DFT results

- TlMnSe2 in R-3m: HSE06 calculated band-gap energy 0.0 eV
- thallium zinc phosphate (TlZnPO4) in P21, (100)-oriented surface, Tl termination above O: r2SCAN E_surf 0.4 J/m²
- Cu2In6O5Br5 in Pmmn: r2SCAN, from the Fermi surface mean plasma energy ħω_p 2.62 eV
- alpha-PbO2-type germanium dioxide in Pbcn: PBEsol cell volume per atom 9 A^3/atom; vs experimental value: GeO2 (P42/mnm): volume 9.22 Å³/atom (diffraction)
- TaReP2 in P-6m2: r2SCAN D_calc 12.04 g/cc, ΔE vs. competing phases 157 meV atom⁻¹, cohesive energy 6.12 eV atom⁻¹, total DOS at the Fermi energy 0.49 per eV per atom
- Fe5MoGe2 in P-4m2: PBEsol net magnetic moment μ 1.1 Bohr magnetons per atom
- Ni2Pd3Cu in P4/mmm: r2SCAN orbital-resolved DOS at EF for Ni 3d (eV⁻¹ per Ni atom) 1.99, orbital-resolved DOS at EF for Pd 4d (eV⁻¹ per Pd atom) 0.65, orbital-resolved DOS at EF for Cu 3d (eV⁻¹ per Cu atom) 0.24
- Li2MnP4O12 in Pnma: HSE06 calculated band-gap energy 5.7 eV
- Zr5Al2AsN in C2/c: r2SCAN modulus of rigidity (G) 85 GPa, elastic modulus 211 GPa
- CoHfO3 in P63cm: r2SCAN+U D_calc 8.22 g/cc, ΔE vs. competing phases 24 meV atom⁻¹
- vacancy-ordered double perovskite cesium hexabromostannate: r2SCAN calculated band-gap energy 1.8 eV
- LaRu2GeAs in I4mm: r2SCAN real dielectric function ε1(633 nm) 10, imaginary relative permittivity (2nk) at 633 nm 15
- K2Al3 in I4/mmm: PET-OMat-S (machine-learned potential) min. optical phonon freq. at Γ (imag. as negative) 48.22 1/cm
- corundum (alumina), yttrium atom occupying an aluminum lattice site: PBE0 (0/1+) defect level above the top of the valence band 0.79 eV
- SiSn in Imm2, external pressure of 4 GPa: LC-ωPBE calculated band-gap energy 4.4 eV
- low quartz (silica), antimony atom occupying a silicon lattice site: r2SCAN with HSE06 band edges (0/1+) defect level above the top of the valence band 3.46 eV, (0/1+) defect level below the bottom of the conduction band 4.32 eV, (1−/0) defect level above the top of the valence band 4.24 eV, (1−/0) defect level below the bottom of the conduction band 3.54 eV
- CoSeO4·H2O in C2/c: r2SCAN+U shifted to the HSE06 gap RI at 589 nm (50° from the c axis) 1.74, RI at 589 nm (along b) 1.78, refractive index for 589 nm light polarised at an angle of 23° to the a-axis 1.82
- HfPt5Al in P4/mmm: r2SCAN plasma frequency ωp 4.33 eV, root-mean-square Fermi velocity 6.49 ×10⁵ m/s, product of electrical resistivity ρ and carrier mean free path λ 19.0 ×10⁻¹⁶ Ω m², lowest free-carrier plasma energy 3.00 eV, Drude plasma energy (maximum over directions) 4.86 eV, electrical resistivity times electron mean free path (ρ·λ) for transport along the best axis 15.3 ×10⁻¹⁶ Ω m²
- Sc2Ru5B2Sb in P4/mbm: r2SCAN ΔHf -0.6 eV atom⁻¹
- Na3HF2 in Immm: SevenNet-0 (machine-learned potential) min. optical phonon freq. at Γ (imag. as negative) 145.9 1/cm
- HfTi2Pt4Sb4 in I-42m: r2SCAN one-dimensional rms displacement of Hf atoms at 298 K 0.064 Å, one-dimensional rms displacement of Ti atoms at 298 K 0.070 Å, one-dimensional rms displacement of Pt atoms at 298 K 0.071 Å, one-dimensional rms displacement of Sb atoms at 298 K 0.072 Å
- F-43m InSb(110) on P63mc CdSe(10-10): r2SCAN+rVV10 with HSE06 band edges valence band offset Ev(film) − Ev(substrate) 1.25 eV
- La3SbTe3 in P21/m: r2SCAN+rVV10 net magnetic moment μ 0.0 Bohr magnetons per atom
- RbKMnBr4 in P21/m: r2SCAN+U+rVV10 net magnetic moment μ 0.0 Bohr magnetons per atom
- Ba2ScGeO6 in Fm-3m: HSE06 calculated band gap in one spin channel 6.42 eV
- YAg3Se3 in R-3: HSE06 + spin-orbit coupling Seebeck coefficient Sa of the undoped material at 900 K -551 μV/K, Seebeck coefficient Sc of the undoped material at 900 K -516 μV/K
- Ga4O3(BO3)2 in C2/m: HSE06 calculated band-gap energy 5.3 eV; vs experimental value: band gap 4.46 eV (powder, hydrothermal synthesis)
- HfTiNbGe in P4mm, same cell size and shape as HfTiNbSn: MACE-MPA-0 (machine-learned potential) min. optical phonon freq. at Γ (imag. as negative) 83.93 1/cm
- hP12-tungsten diboride: r2SCAN phonon energy at which the cumulative resistivity at 77 K reaches 50% of its total 19 meV
- MgTi2Au3 in P4/mmm: HSE06 electronic density of states near the Fermi level (within about 0.2 eV) 0.486 states/eV per atom, degree of spin polarisation around EF 14.65 %, highest spin moment of any atom 0.892 μB
- AgCu2TaSe4 in P-42m, copper-site vacancy: r2SCAN+rVV10 with HSE06 band edges number of unpaired electrons (q = 0) 1, number of unpaired electrons (q = -1) 0.00
- Rb3Pm2DyTe6 in C2/m: r2SCAN+rVV10 shifted to the HSE06 gap (remark: 4f levels left out) calculated E_onset − Eg 0.83 eV, absorption threshold for vertical transitions at α = 10 μm⁻¹ 2.84 eV, direct-transition absorption coefficient α(589 nm) 0.00 per μm, theoretical maximum power conversion efficiency of a 0.5 μm thick solar cell from direct absorption 5.4 %